Calculations on double perovskite barium ytterbium niobate with DFT (r2SCAN) yield an onset of opposite-spin states below the top of the valence band of 0.45 eV and a spin splitting between the conduction band edges of 2.07 eV.
With DFT (r2SCAN), we obtain for the (210) surface plane of cubic strontium zirconium trioxide in Pm-3m, No. 221 (top layer half a layer of SrO, then ZrO2) an outward relaxation of surface Sr atoms relative to the slab center of -0.46 angstrom and an outward relaxation of surface O atoms relative to the slab center of -0.28 angstrom.
With hybrid DFT (HSE06), we obtain for the (31-42) surface plane of Sr6YGa(BO3)6 in R-3, No. 148 (top layer Sr (out of Sr3B3O4), then O, half a layer of O, half a layer of O, Sr2B3O4 (out of Sr3B3O4) and 2 O, from the bulk band edges) a conduction band minimum below the vacuum level of 0.09 eV.
With DFT (r2SCAN), we obtain for Li3Sc(BO3)2 in P21/c, No. 14 (absolute temperature 600 K) an ω at 50% κph accumulation of 82 1/cm and an ω at 90% κph accumulation of 207 1/cm.
Calculations on Ta7Nb2 in P-3m1, No. 164 with DFT (r2SCAN) yield a free-carrier plasma energy without interband screening of 7.30 eV, an energy of the lowest plasmon mode of 21.84 eV, a negative of the ratio of the real to the imaginary part of the permittivity at 633 nm of 0.48, an opaque-surface solar absorptance α_sol of 31 %, a daylight transmittance of a 10 nm film of 41 % and a hyperbolic spectral bandwidth Δ(ħω) of 0.00 eV.
Calculations on alpha-stannous sulfide in Pnma, No. 62 (biaxially strained by +2.4% in the (010) plane) with DFT (r2SCAN) yield a lattice parameter along the a axis of 11.62 angstrom, a unit-cell parameter b of 3.907 angstrom, a c-axis length of 4.664 angstrom, a D_calc of 4.730 g/cm3, an average distance from each atom to its closest neighbor of 2.632 angstrom and a smallest first-neighbour distance of sulfur of 2.632 angstrom. In experiments on SnS (Pnma), a = 11.2, b = 3.987, c = 4.334 Å (diffraction, on the paper's own axes). In experiments on unstrained SnS (herzenbergite, Pnma), the density is 5.2 g/cm³ (from X-ray cell).
Calculations on Hf2Rh3Pt3 in Pmmm, No. 47 with DFT (r2SCAN) yield an Im ε_inter at ħω = 0.5 eV of 23, an Im ε_inter at ħω = 0.75 eV of 34, an Im ε_inter at ħω = 1 eV of 26, an Im ε_inter at ħω = 1.25 eV of 24, an Im ε_inter at ħω = 1.5 eV of 22 and an Im ε_inter at ħω = 2 eV of 19.
Calculations on V2Ni4Pt3 in P-1, No. 2 with DFT (r2SCAN) yield a mean atoms-in-molecules (AIM) charge on V of 1.27 e, a mean atoms-in-molecules (AIM) charge on Ni of -0.01 e and a mean atoms-in-molecules (AIM) charge on Pt of -0.84 e.